Computed values

- Gd$_2$SnO$_5$ (space group P2$_1$/c, #14): r2SCAN+rVV10 (remark: the magnetic order is undecided) maximum magnetic moment on an individual atom 6.84 μ_B, saturation magnetization 0.00 T, lowest energy among non-FM spin configurations, referenced to FM -2 meV per magnetic atom
- PdFeOTe (space group P4/nmm, #129), at p = 3 GPa: mBEEF (remark: doubtful: it relaxed to a cell whose proportions differ from the given one's by over 8%) magnetization M 1.08 μB/atom
- CaSc$_2$HfO$_6$ (space group R3, #146): DFT-HSE06 optical dielectric constant 3.82, optical refractive index 1.95, n$_{max}$ − n$_{min}$ 0.055, electronic zero-frequency reflectivity R(0) 0.104, electronic contribution to the polarizability 14.4 Å³ per formula unit
- wurtz-stannite Li$_2$CdSiS$_4$, electrons: HSE06 + SOC maximum power factor divided by relaxation time at 300 K with a Seebeck coefficient magnitude of at least 100 μV/K 2.5 ×10¹⁰ W/(m K² s), maximum power factor divided by relaxation time at 600 K with a Seebeck coefficient magnitude of at least 100 μV/K 6.9 ×10¹⁰ W/(m K² s), maximum power factor divided by relaxation time at 900 K with a Seebeck coefficient magnitude of at least 100 μV/K 25 ×10¹⁰ W/(m K² s)
- BaPtSi$_3$(100) slab (space group I4mm, #107), BaPtSi$_3$-terminated, with BaPtSi$_3$ beneath: DFT-r2SCAN shift of the outer Ba atoms toward the vacuum, relative to the slab midplane 0.21 angstrom, shift of the outer Pt atoms toward the vacuum, relative to the slab midplane -0.23 angstrom
- Fr$_3$NpF$_7$ (space group Cm, #8): DFT-r2SCAN electron DOS mass m$_{de}$ 37 m_e, effective density of states in the conduction band at 300 K 5.6e+21 cm⁻³, separation between the lowest conduction band and the next one of the same spin 0.00 eV, hole DOS effective mass 41 m_e, N$_V$ (300 K) 6.7e+21 cm⁻³, splitting between the top valence band and the next same-spin band 0.00 eV
- double perovskite Ba$_2$MgMoO$_6$: sX-LDA calculated direct band gap 3.374 eV, optical transition energy (median) 9.173 eV; vs experimental value: band gap = 2.7 eV (powder, diffuse reflectance)
- Fe2GeO4 (space group I41/a): r2SCAN+U highest phonon frequency ω$_{max}$ 755 cm^-1, highest long-wavelength LO phonon frequency ω$_{LO}$ 745 cm^-1, mean phonon frequency 357 cm^-1, Debye characteristic temperature from the first moment of the phonon spectrum 686 K, largest phonon DOS gap 156 cm^-1, vibrational zero-point energy 66.5 meV/atom
- LaRh$_2$O$_5$ (space group Pnma, #62): DFT-r2SCAN resistivity–mean free path product along the worst axis 156 ×10⁻¹⁶ Ω m², transport spin polarisation -100 %
- C$_{10}$H$_{12}$O$_4$N$_2$ (space group P-1, #2): r2SCAN+rVV10 elastic modulus c$_{45}$ -2.9 GPa, elastic modulus c$_{46}$ 7.5 GPa, elastic modulus c$_{56}$ -0.4 GPa
- RbIrO$_3$ (space group Cmcm, #63): DFT-HSE06 maximum absolute site-projected moment within Ir spheres 0.49 μ_B, maximum absolute site-projected moment within O spheres 0.21 μ_B
- RbEr$_2$Cu$_3$S$_5$ (space group Cmcm, #63): r2SCAN shifted to the HSE06 gap (remark: 4f levels left out) calculated absorption onset relative to the band gap 0.34 eV, threshold energy for direct absorption of 10 per micrometer 3.14 eV, α at 589 nm (direct transitions only) 0.00 per μm, ideal solar cell efficiency for a 0.5 μm thick absorber with direct absorption only 7.5 %